At the DFT-r2SCAN level, V6AuGa [Pm-3] shows a bulk modulus of 148 GPa.
At the r2SCAN with HSE06 band edges level, largely disordered Ir3Pb on amorphous Al2O3 (remark: a learned potential made the glass; doubtful) shows a hole injection barrier of 3.565 eV.
At the DFT-r2SCAN level, calcium nitride fluoride [I41/amd] shows an average electron effective mass of 0.40 m₀.
According to DFT-r2SCAN, HfZnAl2 [P4/mmm] has a bulk modulus of 116 GPa.
According to r2SCAN+rVV10, Cu2SnSeS2 [Cmc21] has a net magnetic moment μ of 0.00 μB per atom.
According to DFT-HSE06, Na3Ba3P2Sb [P-62m] (remark: doubtful: it includes the strain energy of another functional's geometry) has a heat of formation of -0.91 eV/atom.
At the r2SCAN + SOC level, Fe2RhPd [P4/mmm] shows a MAE of -0.042 meV per magnetic atom and a total spin magnetisation (μ₀M_spin) of 1.70 T.
At the r2SCAN + SOC level, mobile electrons in silver orthotellurate [R-3] (remark: The undoped crystal's own electrons and holes change the coefficient by 10 μV/K or more up to 10¹⁹ per cm³ at 600 K and up to 10¹⁹ at 900 K, and the second set's often at heavier doping and lower temperature too. Those values hang on the gap, and on giving electrons and holes the same relaxation time. r2SCAN usually makes a gap too narrow. HSE06 gives these bands a gap of 1.20 eV) shows a highest power factor normalised by the relaxation time at 300 K of 3.2 ×10¹⁰ W/(m K² s), a highest power factor normalised by the relaxation time at 600 K of 9.0 ×10¹⁰ W/(m K² s) and a highest power factor normalised by the relaxation time at 900 K of 16 ×10¹⁰ W/(m K² s).
At the HSE06 + SOC level, mobile electrons in Y2CrN4 [P21/m] shows a highest power factor normalised by the relaxation time at 300 K of 8.2 ×10¹⁰ W/(m K² s), a highest power factor normalised by the relaxation time at 600 K of 19 ×10¹⁰ W/(m K² s) and a highest power factor normalised by the relaxation time at 900 K of 29 ×10¹⁰ W/(m K² s).
According to r2SCAN+rVV10, a fcc Co (100)/MnSe (100) junction (remark: this method failed a lab check: work of separation) has an ideal work of separation (W_sep) of 1.76 J/m2.
According to AM05, 2H-tungsten diselenide (remark: it relaxed far from the starting structure) has a cell volume per atom of 31.6 Å^3/atom. In experiments on it, the volume is 20.15 Å³/atom (diffraction).
At the r2SCAN+rVV10 with the gap of HSE06, with independent particles level, Li2InGa2Ge2As [P3m1] shows an extinction coefficient k of the film at 365 nm of 2.52 and a film RI at 365 nm of 3.86.
At the r2SCAN+rVV10 with HSE06 band edges level, the point defect V(S) in Sr4Se3S [P4/mmm] (in the growth that favours it most) (remark: further charges may be stable) shows a formation energy with the Fermi level at midgap of -0.67 eV.
At the PBEsol + SOC level, Hf3In [Pm-3m] shows a room-temperature resistivity of 31.0 uOhm cm.
According to r2SCAN + SOC, LaCuMg2S4 [Cmcm] has a thermopower S (undoped, a direction, 900 K) of -346 uV/K and a Seebeck coefficient along b at zero doping and T = 900 K of -484 uV/K.
According to DFT-r2SCAN, CaIr2P2 [P3221] (at 600 K) has a median mean free path Λ of thermal energy carriers of 25 nm, a v_median of heat-carrying phonons of 2.2 km s⁻¹ and a median lifetime of heat-carrying phonons of 9.7 ps.